First-principles data

PET-OMat-S+D3(BJ) (machine-learned potential) gives indium monophosphide (InP) (+2% uniaxial strain along [111]) (remark: without LO-TO splitting) a highest zone-center phonon frequency of 294 cm⁻¹. Experimentally, unstrained InP (zinc blende (B3), F-43m) has a highest zone-centre phonon of 306.9 cm⁻¹ (confocal micro-Raman).
r2SCAN gives manganese iron iridium silicide (Mn2FeIrSi) (P2_1) a density of 9.46 g/cm³, an energy above competing phases of 57 meV/atom, a cohesive energy of 4.98 eV/atom and a states at Fermi level of 0.37 per eV per atom.
rVV10 gives Cr substituting for W (site 2 of 2) in W2Mo2S3Se5 (P3m1) (12.5% Cr) (remark: doubtful) a lattice constant a of 3.295 Å, a lattice constant c of 25.72 Å, a mean distance from the doped site to its 6 nearest neighbours of 2.440 Å and a change in volume per atom of -0.458 %.
HSE06@PBE predicts that tetragonal SiS2 (I-42d) (-3% biaxial strain in the (001) plane) has a theoretical band gap of 3.80 eV.
r²SCAN+rVV10 predicts that Bi2Te3-type indium sesquitelluride (R-3m) has a spin polarisation of the current, negative for the minority spin of 0.0 %.
HSE06 predicts that magnesium zinc telluride (MgZnTe2) (P-4m2) has a theoretical smallest direct gap of 2.490 eV.
PBE gives Al2V2O(BO3)3 (P321) a theoretical band gap of 0.00 eV.
r²SCAN+rVV10 gives dilead chromate oxide (Pb2CrO5) (C2/m) a formation energy of -1.70 eV per atom. Measurements on it find a formation enthalpy of -1172 kJ/mol, or -1.518 eV/atom (298.15 K, acid solution calorimetry).
PBEsol, fully quasi-harmonic gives titanium molybdenum carbide (TiMoC2) (P6_3/mmc) a mean linear thermal expansion at 300 K in the full quasi-harmonic approximation by PBEsol of 4.8 10⁻⁶/K.
PBE predicts that TbMg intermetallic (Pm-3m) has a shear modulus of 21 GPa and a Young's modulus of 53 GPa.
r²SCAN+rVV10 gives trisilver phosphate (Ag3PO4) (Pmn2_1) a volume of 13.5 Å³ per atom. In the lab, Ag3PO4 (P-43n) shows a volume of 13.68 Å³/atom (diffraction).
PBE+D4 gives Mg3Sb2 (P-3m1) (at 1 GPa) (remark: doubtful: the cell isn't fully relaxed) a theoretical band gap of 0.18 eV. As measured, Mg3Sb2 (P-3m1) at ambient pressure has a band gap of 0.8 eV.
r2SCAN predicts that La5Bi3 intermetallic (P6_3/mcm) has a largest atomic moment of 0.31 μB, a magnetisation of 0.07 T, a size of the spin polarisation at Fermi level of 19 % and a lead of parallel spins over the best other order of 1 meV per magnetic atom.
r2SCAN predicts that Th3RhIr2Sn3 (P3m1) has a theoretical band gap of 0.00 eV.
PBEsol predicts that NaRhS2 (R-3m) has a mean linear thermal expansion at 300 K in the full quasi-harmonic approximation by PBEsol of 15.0 10⁻⁶/K and a share of the positive part of the expansion at 300 K that modes with a negative Grüneisen parameter cancel, by PBEsol of 1 %.
PBEsol+DMFT at 600 K gives NaLa2Ni2N3 (I4/mmm) (double counting: following, kelvin: 600) a magnetic ions' share of the states at the poorer edge of the gap by DMFT, taken as 0 if there is no gap or a wide band sets it of 0.0 %.